First-principles data

Q: What does PBEsol against the same mixture give for Ba3Y2UO9 in P63/mmc (compare: mixture)?
A: The PBEsol energy relative to the mixture of competing phases is 68 meV atom⁻¹.

Q: What does LDA give for NbRu2Al in Fm-3m?
A: The ΔH_f is -0.62 eV/atom.

Q: What does r2SCAN give for rhombohedral MoO₆W in R3m?
A: The ρ_calc is 5.54 g/cm^3 and the cohesive energy per atom is 6.00 eV/atom.

Task: estimate the linear response in PBEsol result for L12 ZrRh3 in Pm-3m.
Answer: electron-phonon coupling constant 0.39

Task: estimate the r2SCAN result for tetragonal AsCs₃O₄ in I4̄2m (gap: HSE06, wavelength: 589, thickness: 500).
Answer: computed Kane energy E_P of the lowest direct interband transition 0.07 eV

Q: What does PET-OMat-S (machine-learned potential) give for rhombohedral Bi₂FeLuO₆ in R3?
A: The minimum optical phonon frequency ω_min at the Γ point (imaginary modes negative) is 74.77 cm-1.

Q: What does r2SCAN give for tetragonal NbO₈Rb₃ in I4̄2m (biaxially strained by -0.5% in the (100) plane)?
A: The conduction-band effective mass is 2.31 m0.

Task: estimate the r²SCAN+U result for Sr2Mn2O5 in Ima2.
Answer: ΔH_f -2.56 eV/atom

Task: estimate the r2SCAN result for KBa4Nb3S12 in P63.
Answer: ΔH_f -1.70 eV/atom

Q: What does r²SCAN+U give for rhombohedral CrInO₃ in R3̄?
A: The ρ_calc is 6.36 g/cm^3 and the energy above the convex hull of competing phases is 42 meV atom⁻¹.

Task: estimate the r2SCAN result for perovskite CaO₃Pb (remark: without LO-TO splitting).
Answer: highest Γ-point phonon frequency 601 cm-1

In experiments on CrSi2 (P6222), the highest zone-centre phonon is 456 cm⁻¹ (the highest Raman-active mode, at 295 K, by Raman spectroscopy, on a single crystal).
Task: estimate the PBEsol result for hexagonal CrSi₂ (remark: without LO-TO splitting).
Answer: highest Γ-point phonon frequency 483 cm-1

Task: estimate the mBJ result for rhombohedral CNNaO in R3m.
Answer: hole eff. mass (directional harmonic avg.) 3.056 m0

In experiments on CNb (Fm-3m), the bulk modulus is 300 GPa (ultrasonic).
Q: What does PBEsol give for cubic CNb?
A: The compression modulus is 321 GPa.

Task: estimate the VASP (PBE+U) result for calcium in a 400 nm film of Ga₂₀In₁₆N₃₆ with a doping density of 3×10^16 cm^-3.
Answer: trap energy measured from the top of the valence band 0.4694 eV, V_OC 1.43 V and common logarithm of the dark current -24.6 A/cm²

Task: estimate the PBEsol result for Li2CuGe in F-43m (on the lattice of Li2AuGe).
Answer: density of electronic states g(E) within roughly 0.2 eV on either side of the Fermi level 0.290 states/eV per atom and Fermi velocity averaged over the Fermi surface 8.685 10⁵ m/s

Experiment gives unstrained GaP (F-43m) a smallest direct gap of 2.78 eV (E0 end point of the alloy series).
Q: What does PBE0@PBE give for GaP (biaxially strained by -2.25% in the (001) plane)?
A: The computed minimum direct energy gap is 3.634 eV.

Task: estimate the PBEsol result for InGa2AlSb4 in P3m1.
Answer: cell length a 4.391 Å, lattice parameter c 14.49 Å, ρ_calc 5.275 g/cm^3, nearest-neighbor distance averaged over all atoms 2.679 Å and shortest interatomic distance 2.662 Å

Task: estimate the r²SCAN+rVV10, from the Fermi surface result for Ti7C4O4 in P-3m1.
Answer: average plasma frequency 3.42 eV

Task: estimate the r²SCAN+rVV10 result for monoclinic Br₂Cu in P2₁/c.
Answer: net spin moment 0.00 Bohr magnetons per atom

Q: What does r2SCAN give for rhombohedral Cd₂O₃Zn in R3m?
A: The net spin moment is 0.00 Bohr magnetons per atom.

Task: estimate the r²SCANh result for tetragonal AlCdGaS₄ in I4̄.
Answer: computed band gap 3.79 eV

Task: estimate the GW (G₀W₀@PBEsol) result for cubic PdSiTi in F4̄3m (cell parameters taken from HfPdSi).
Answer: computed minimum direct energy gap 1.690 eV

Q: What does r²SCAN+rVV10 give for cubic CaFe₂O₆Pb in Fm3̄m?
A: The ρ_calc is 6.91 g/cm^3, the energy above the convex hull of competing phases is 51 meV atom⁻¹, the cohesive energy per atom is 5.07 eV/atom and the D(E_F) is 0.18 per eV per atom.